DFT results

| Crystal | Space group | Case | Method | Remark | Result | lab value |
|---|---|---|---|---|---|---|
| FePS | #14 | - | r²SCAN | - | mean on site force constant (Fe) 341 N/m; mean on site force constant (P) 218 N/m; mean on site force constant (S) 270 N/m | - |
| NaBa3NbO6 | R-3c | - | r²SCAN | - | electron Frohlich coupling 3.33; electron polaron binding 214 meV; electron polaron mass 2.4 m_e; hole Frohlich coupling 6.62; mean longitudinal polar phonon 61 meV | - |
| C15H16O4S | #2 | - | r2SCAN+rVV10 shifted to the HSE06 gap | - | refractive index at 589 nm (at 54° from b) 1.59; refractive index at 589 nm (at 35° from a) 1.86; refractive index at 589 nm (at 21° from c) 1.89 | - |
| Pnma LaInO3(100) on Pm-3m BaSnO3(110) | - | - | r2SCAN+rVV10 with HSE06 band edges | this method missed its lab check | valence offset (film less substrate) 0.43 eV; conduction offset (film less substrate) 2.19 eV | the interface of BaSnO3 with LaInO3 (perovskite): conduction band offset = 1.6 eV (in size, approximate) |
| AgAl3As2Te2 | #115 | missing aluminum atom, crystallographic site 2f, (x, y, z) = (0.5, 0.5, 0.28) | r2SCAN+rVV10 with HSE06 band edges | - | unpaired electrons (charge +1) 0.00; unpaired electrons (charge -3) 0.00 | - |
| CsErCdTe3 | #63 | - | HSE06 | 4f levels left out | computed band gap 2.20 eV | - |
| CaCu2O2 | Pnma | - | an optimally tuned hybrid (PBE-based, with a spin-orbit correction) | - | computed excess of the least direct gap over the band gap, by the optimally tuned hybrid 0.06 eV | - |
| TlCeSe2 | R-3m | - | r2SCAN+rVV10 | - | net magnetic moment 0.00 μB/atom | - |
| NiSi | #141 | - | PET-MAD-S 1.6 (machine-learned potential) | - | volume 10.9 Å³/atom | NiSi (Pnma): volume = 12.15 Å³/atom (diffraction) |
| UB12 | Fm-3m | - | r²SCAN | - | plasma frequency 2.66 eV; rms Fermi velocity 3.01 ×10⁵ m/s; resistivity times mean free path 22.2 ×10⁻¹⁶ Ω m² | - |
| Ta2CuAu | #99 | - | r²SCAN | - | reflectance (450 nm) 57 %; reflectance (550 nm) 59 %; reflectance (633 nm) 59 %; reflectance (650 nm) 59 % | - |
| Sc4AuGeC2 | P-6m2 | - | r²SCAN | - | net spin moment (with spin-orbit coupling) 0.54 μB per formula unit | - |
| DyPaO4(101) slab | #123 | - | r²SCAN | - | surface energy 0.97 J/m2 | - |
| YZrPd2Sb2 | #164 | - | PBEsol | - | volume 20.5 Å³/atom | - |
| ZnInGaO4 | R3m | at 600 K | r²SCAN | - | lattice thermal conductivity 9.8 W/(m K); isotopically pure lattice thermal conductivity 9.9 W/(m K); lattice thermal conductivity in 100 nm grains 5.9 W/(m K); lattice thermal diffusivity 3.0 mm²/s; isochoric heat capacity 3.32 MJ/(m³ K); heat capacity weighted anharmonic linewidth percent of frequency 3.2 | - |
| RuSiTe | P21/c | - | r2SCAN+rVV10 | - | net magnetic moment 0.00 μB/atom | - |
| ZrO2 (001) (P4_2/nmc) with a Cu3VS4 (100) (P-43m) overlayer | - | - | r2SCAN+rVV10 | - | shortest distance across 1.99 Å | - |
| alpha-AuSe | - | free carriers (electrons) | r2SCAN+SOC | The undoped crystal's own electrons and holes change the coefficient by 10 μV/K or more up to 10²⁰ per cm³ at 300 K, up to 10²¹ at 600 K and up to 10²¹ at 900 K, and the second set's often at heavier doping and lower temperature too. Those values hang on the overlap, and on giving electrons and holes the same relaxation time. r2SCAN can close a real gap. HSE06 gives these bands no gap | highest power factor over relaxation time (300 K) 2.6 ×10¹⁰ W/(m K² s); highest power factor over relaxation time (600 K) 8.2 ×10¹⁰ W/(m K² s); highest power factor over relaxation time (900 K) 15 ×10¹⁰ W/(m K² s) | - |
| K2Ag4S3 | #12 | - | r2SCAN+SOC | - | r2SCAN gap with the coupling 0.37 eV | - |
| C12H24N10O8Zn | #2 | - | r2SCAN+rVV10 | - | energy above hull 182 meV/atom; cohesive energy 4.44 eV/atom; density 1.69 g/cm³ | - |
| Li5NbO5 | C2/m | O vacancy, site 4i at 0.16 0 0.82 | r2SCAN with HSE06 band edges | further charges may be stable | transition level above valence band (+2/+1) 3.81 eV; transition level below conduction band (+2/+1) 0.81 eV | - |
| C4H12O6P2 | #2 | - | HSE06 | - | computed least direct gap 8.11 eV; computed band gap with spin-orbit coupling 8.00 eV | - |
| La3Pt2Ge3 | Cmcm | - | r²SCAN | - | electrons per atom (filled shells, La 5d) 2.0; band centre from the Fermi level (filled shells, La 5d) -2.49 eV; electrons per atom (filled shells, La 4f) 0.2; band centre from the Fermi level (filled shells, La 4f) -1.75 eV; electrons per atom (filled shells, Pt 5d) 8.9; band centre from the Fermi level (filled shells, Pt 5d) -3.46 eV | - |
| CaV2Al4 | #139 | - | r²SCAN | - | net magnetic moment 0.00 μB/atom | - |
| SrIr6SiAs3 | #187 | - | r²SCAN | metallic, and in good metals electrons carry most of the heat | longitudinal sound speed 4.63 km/s; transverse sound speed 2.12 km/s; mean sound speed 2.39 km/s; Debye temperature 284 K; minimum lattice thermal conductivity 0.79 W/(m K) | - |
| Zr6In5Sn | #71 | - | r²SCAN | - | unscreened plasma energy of free electrons 4.45 eV; least unscreened plasma energy over polarisations 3.55 eV; lowest plasmon 14.52 eV; sunlight absorbed by an opaque piece 46 %; daylight through a 10 nm film 28 %; width of hyperbolic range 0.00 eV | - |
| La4IrPd2 | #12 | - | r²SCAN | - | elastic constant (C46) -0.9 GPa | - |
| AgZnGaS3 | #8 | free carriers (electrons) | HSE06+SOC | - | highest power factor over relaxation time (300 K) 1.8 ×10¹⁰ W/(m K² s); highest power factor over relaxation time (600 K) 5.0 ×10¹⁰ W/(m K² s); highest power factor over relaxation time (900 K) 9.0 ×10¹⁰ W/(m K² s) | - |
| AuGe | #194 | - | r²SCAN | - | reflectance (450 nm) 72 %; reflectance (550 nm) 80 %; reflectance (633 nm) 78 %; reflectance (650 nm) 78 % | - |
| HfTaAl2 | #123 | - | PET-OMat-S (machine-learned potential) | without LO-TO splitting | highest zone-center phonon frequency 318 cm-1 | - |
| RbCuO2 | #63 | - | r2SCAN+U+rVV10 | - | formation energy -1.10 eV/atom | - |
| Ca3Nd2PuN6 | C2/m | - | r²SCAN | - | volume 15.6 Å³/atom | - |